Computed values

| Crystal | Symmetry | System | Method | Volume [Å³/atom] | observed |
|---|---|---|---|---|---|
| monoclinic Sr2Zn4AlInSi2 | C2, #5 | - | OFR2 | 20 | - |
| monoclinic Mg2Zr3N5 | C2/m, #12 | - | OFR2 | 11 | - |
| rhombohedral Y2Co3Al | R-3m, #166 | - | DFT-r2SCAN | 17 | - |
| orthorhombic Cu2Mn2O7 | Fdd2, #43 | - | r2SCAN+U | 12 | - |
| orthorhombic Ag2Ga10Sn | Fmmm, #69 | - | DFT-r2SCAN | 19 | - |
| orthorhombic Mg5In6Al | Immm, #71 | - | DFT-r2SCAN | 22 | - |
| trigonal TaSn3S2Se6 | P3m1, #156 | pressurized to 4.5 GPa | rev-vdW-DF2 | 22 | - |
| Ta4Zn2C3 | P-3m1 | - | DFT-r2SCAN | 13 | - |
| tetragonal Er20Ru5RhPt54 | I4, #79 | - | DFT-r2SCAN | 17 | - |
| cubic FeCo | Fd-3m, #227 | - | DFT-r2SCAN | 11 | FeCo (Pm-3m): volume = 11.66 Å³/atom (diffraction) |
| monoclinic Na3Ni2HfO6 | C2/m, #12 | - | r2SCAN+U | 11 | - |
| Ti2In0.5Ga0.5N | P6_3/mmc, #194 | random mixed crystal | DFT-r2SCAN | 14 | - |
| SnAu | P6/mmm | 4 + 4 superlattice | PET-OMat-S (machine-learned potential) | 24 | SnAu (P63/mmc): volume = 22.35 Å³/atom (diffraction) |
| monoclinic ScIn2BN4 | C2/m, #12 | - | DFT-r2SCAN | 11 | - |
| scheelite ErVO4 | - | - | PET-OMat-S (machine-learned potential) | 12 | ErVO4 (I41/amd): volume = 13.17 Å³/atom (diffraction) |
| cubic Li2AgIn | F-43m, #216 | - | MACE-MPA-0 (machine-learned potential) | 18 | volume = 17.74 Å³/atom (diffraction) |
| monoclinic Mn2SnS4 | P2/m, #10 | - | DFT-r2SCAN | 20 | - |
| tetragonal Sr2FeO3S | P4/nmm, #129 | - | DFT-r2SCAN | 15 | - |
| β-UO3 | - | - | rev-vdW-DF2 | 15 | UO3 (Pm-3m): volume = 17.82 Å³/atom (diffraction) |
| trigonal TiV3C2P2 | P3m1, #156 | - | PET-MAD-S 1.6 (machine-learned potential) | 11 | - |
| AgBiFe2O6(O2) | P1 | - | DFT-r2SCAN | 13 | - |
| C14 ScFe2 | P63/mmc | - | LAK | 16 | ScFe2 (Fd-3m): volume = 14.53 Å³/atom (diffraction) |
| HgIn4As4Se | R3m | - | r2SCAN+rVV10 | 28 | - |
| monoclinic Ca2Au2Cu3 | C2/m, #12 | - | PET-MAD-S 1.6 (machine-learned potential) | 19 | - |